compound  space group  case  theory  result  experiment
SnSi5C6  Pmm2  -  PBEsol  lowest zone-center optical phonon frequency (negative if imaginary) 137.3 1/cm; α_V/3 (300 K) 2.584 ppm/K; mode-averaged Grüneisen parameter at room temperature 0.727; heat capacity C_p at room temperature 175.3 J/(mol K); third-law entropy at 298.15 K 128.6 J/(mol K)  -
cubic Ti6PdIn  Pm-3  -  PBEsol  lowest zone-center optical phonon frequency (negative if imaginary) 119.0 1/cm; α_V/3 (300 K) 10.18 ppm/K; mode-averaged Grüneisen parameter at room temperature 1.645; heat capacity C_p at room temperature 196.32 J/(mol K); third-law entropy at 298.15 K 252.80 J/(mol K)  -
hexagonal BeO  P63/m  -  PBEsol  lowest zone-center optical phonon frequency (negative if imaginary) 238.2 1/cm; heat capacity C_p at room temperature 26.84 J/(mol K); third-law entropy at 298.15 K 16.758 J/(mol K)  BeO (P63mc): heat capacity = 25.6 J/(mol K) (298.15 K, evaluated compilation), standard entropy = 14.14 J/(mol K) (298.15 K)
tetragonal Hg2AgAlTe4  I-42m  -  r²SCAN  lowest zone-center optical phonon frequency (negative if imaginary) 23.85 1/cm; α_V/3 (300 K) 7.113 ppm/K; mode-averaged Grüneisen parameter at room temperature 0.762; heat capacity C_p at room temperature 193.60 J/(mol K); third-law entropy at 298.15 K 384.88 J/(mol K)  -
trigonal MgZn2S3  P3m1  -  PET-OMAD-S (machine-learned potential)  lowest zone-center optical phonon frequency (negative if imaginary) 58.97 1/cm; α_V/3 (300 K) 5.594 ppm/K; mode-averaged Grüneisen parameter at room temperature 0.623; heat capacity C_p at room temperature 134.34 J/(mol K); third-law entropy at 298.15 K 171.90 J/(mol K)  -
tetragonal CaS2  I4/mcm  -  PET-OMAD-S (machine-learned potential)  lowest zone-center optical phonon frequency (negative if imaginary) 97.08 1/cm; α_V/3 (300 K) 16.71 ppm/K; basal-plane linear expansion coefficient α_⊥ at room temperature 11.27 ppm/K; α_c at room temperature 27.59 ppm/K; mode-averaged Grüneisen parameter at room temperature 1.540; heat capacity C_p at room temperature 69.24 J/(mol K)  -
cubic ScZrRu2  Fm-3m  -  r²SCAN  lowest zone-center optical phonon frequency (negative if imaginary) 182.2 1/cm; α_V/3 (300 K) 7.068 ppm/K; mode-averaged Grüneisen parameter at room temperature 1.614; heat capacity C_p at room temperature 95.24 J/(mol K); third-law entropy at 298.15 K 120.80 J/(mol K)  -
δ′-NbN  P63/mmc  at 2.5 GPa  PET-OMAD-S (machine-learned potential)  lowest zone-center optical phonon frequency (negative if imaginary) 188.7 1/cm; α_V/3 (300 K) 5.662 ppm/K; basal-plane linear expansion coefficient α_⊥ at room temperature 8.380 ppm/K; α_c at room temperature 0.225 ppm/K; mode-averaged Grüneisen parameter at room temperature 1.744; heat capacity C_p at room temperature 37.38 J/(mol K)  NbN (cubic, Fm-3m) at ambient pressure: linear thermal expansion coefficient = 10.1 10⁻⁶/K (293 to 1273 K); NbN (phase not stated) at ambient pressure: linear thermal expansion coefficient = 10.1 10⁻⁶/K (293 to 543 K), heat capacity = 43.35 J/(mol K) (298 K)